Calculated properties

Formula	Space group	System	Theory	Result	measured
PbNi2Co15	#129	-	DFT (r2SCAN)	volume 11.9 A^3/atom	-
Cu2Sc2Ba3O5Se2	#139	with the lattice vectors of Ba3Sc2Cu2O5S2	hybrid DFT (HSE06)	calculated band-gap energy 2.81 eV	unstrained Cu2Sc2Ba3O5Se2 (I4/mmm): band gap = 3.09 eV (powder, diffuse reflectance)
Ga2CaSb2O7	#155	-	hybrid DFT (HSE06)	calculated band-gap energy 4.26 eV	-
Cu4Hg	#87	-	DFT (PBEsol)	min. optical phonon freq. at Γ (imag. as negative) 107.7 cm⁻¹	-